First-principles data

| Formula | Space group | Functional | Remark | Fractional change in magnetic moment per fractional change in volume | Bulk modulus [GPa] | observed |
|---|---|---|---|---|---|---|
| double perovskite NiSr₂TeO₆ | No. 12 | r2SCAN+U | - | 0.02 | 143 | - |
| SnNi₅La | No. 194 | DFT-r2SCAN | - | 2.93 | 138 | - |
| chromium diantimonide (CrSb₂) | No. 15 | DFT-r2SCAN | - | 0.46 | 42.3 | CrSb2 (I4/mcm): bulk modulus 77 GPa (synchrotron powder XRD in a diamond anvil cell) |
| CrHf3Se8 | R-3m | r2SCAN+rVV10 | - | 0.07 | 28.8 | - |
| Pt₃Ni₂ | No. 166 | DFT-r2SCAN | - | 0.73 | 229 | - |
| Ga₅Co₂Hf | No. 139 | DFT-r2SCAN | - | 5.00 | 131 | - |
| Al₈Ir₄V₃ | No. 221 | DFT-r2SCAN | - | 0.78 | 177 | - |
| AlPt₃Fe | No. 15 | DFT-r2SCAN | - | 0.35 | 215 | - |
| chromium mononitride (CrN) | No. 187 | DFT-r2SCAN | - | 2.33 | 223 | CrN (Pnma): bulk modulus 262 GPa (powder, 295 K, synchrotron XRD in a diamond-anvil cell) |
| MgCo2Al3 | P4/mmm | DFT-r2SCAN | - | 1.16 | 103 | - |
| RuMn₂Sc₃Ge₃ | No. 38 | DFT-r2SCAN | - | 0.75 | 107 | - |
| FeDy₆Te₂ | No. 189 | r2SCAN+rVV10 | 4f moments left out | 0.85 | 61.1 | - |
| Sr3AgFe2O8 | Pmm2 | r2SCAN+U | - | 0.32 | 132 | - |
| AgPd₉Fe₂ | No. 123 | DFT-r2SCAN | - | 0.11 | 174 | - |
| Cr₃Sr₂As₂O₂ | No. 139 | DFT-r2SCAN | - | 0.42 | 68.4 | - |
| BaAgRu2O8 | C2/m | DFT-r2SCAN | - | 0.11 | 18.0 | - |